Computed values

With r²SCAN+rVV10, we obtain for Ga (111) (Cmce) on Ru (10-11) (P63/mmc), coincidence cell 2 a W_sep of 4.32 J/m2, a minimum distance across the interface d_min of 2.57 angstrom and an interfacial contact potential of -0.708 eV. Calculations on ScHfSn4 in #38 with r²SCAN yield a lightness in the CIE L*a*b* color space of 80, an a* (CIELAB colour) of 0.00, a CIELAB b* (+ yellow, − blue) of 1 and a CIELAB chroma C* of 1. With r²SCAN, we obtain for La2MgHf in #123 a reflectance at 450 nm of 61 %, a reflectance at 550 nm of 68 %, a reflectance at 633 nm of 71 % and a reflectance at 650 nm of 71 %. With r²SCAN, we obtain for Sc2Rh2O7 in #227 a spontaneous magnetization of 0.20 T and a spin polarization at E_F of -100 %. With r²SCAN+SOC, we obtain for AgSbO3 in Fd-3m a r2SCAN band gap with spin-orbit coupling of 0.82 eV. In the lab, it shows a band gap of 2.3 eV (powder, spectroscopic ellipsometry). With r²SCAN+SOC, we obtain for Ba2CaBi2 in Cmc21 (remark: The undoped crystal's own electrons and holes change the coefficient by 10 μV/K or more up to 10¹⁸ per cm³ at 900 K, and the second set's often at heavier doping and lower temperature too. Those values hang on the gap, and on giving electrons and holes the same relaxation time. r2SCAN usually makes a gap too narrow) an intrinsic thermopower at 600 K of -332 μV/K and an intrinsic thermopower at 900 K of -278 μV/K. With HSE06, we obtain for Gd3YO6 in #148 a calculated bandgap energy of 5.52 eV. With r²SCAN, we obtain for LaMg2Ni2 in I4/mmm a zz component of the La electric-field-gradient tensor in its principal axis system of 6.81 ×10²¹ V/m², an EFG asymmetry (La) of 0.00, a La quadrupolar coupling magnitude of 33.9 MHz, a highest pure quadrupole resonance frequency of lanthanum of 7.27 MHz, a zz component of the Mg electric-field-gradient tensor in its principal axis system of -0.15 ×10²¹ V/m² and an EFG asymmetry (Mg) of 0.00. Calculations on LaYZnIn in #216 with r²SCAN yield a mean Bader atomic volume of lanthanum of 25.2 Å³, a mean Bader atomic volume of yttrium of 19.1 Å³, a mean Bader atomic volume of zinc of 27.6 Å³ and a mean Bader atomic volume of indium of 36.1 Å³. Calculations on TaI2Cl2 in Immm with r²SCAN+rVV10 yield a m_e* of 2.10 m₀. Calculations on TiCo7 in #187 (+1.5% isotropic strain within the (0001) plane) with GGA-PBEsol (remark: doubtful) yield a calculated bandgap energy of 0.00 eV. With r²SCAN, we obtain for CaCu4Ag8 in I4/mmm a real dielectric function ε_1(633 nm) of -14 and an imaginary permittivity ε″ at 633 nm of 5.2. With r²SCAN+rVV10, we obtain for the CuGaSe2 (110) (I-42d)/MgGeP2 (110) (I-42d) interface (remark: not checked against measurements) a valence band offset (CuGaSe2 relative to MgGeP2) of 0.69 eV and a conduction band offset (CuGaSe2 relative to MgGeP2) of -0.42 eV. Calculations on BaCaTi2O6 in #38 (300 K) with r²SCAN yield a cubic anharmonicity of the forces at classical thermal amplitudes as a percentage of the harmonic term of 15, a percentage contribution of four-phonon processes to the scattering of heat-carrying phonons of 8 and a 100 × κ_C/(κ_P + κ_C) of 11. With r²SCAN, we obtain for Pt2Cu3Ga in #15 a lightness in the CIE L*a*b* color space of 82, an a* (CIELAB colour) of 0.00, a CIELAB b* (+ yellow, − blue) of 5 and a CIELAB chroma C* of 5. Calculations on ScMn4Si2 in #65 with r²SCAN yield a scandium 3d density of states at the Fermi energy per eV per scandium atom of 0.40, a manganese 3d density of states at the Fermi energy per eV per manganese atom of 0.38 and a silicon 3p density of states at the Fermi energy per eV per silicon atom of 0.11.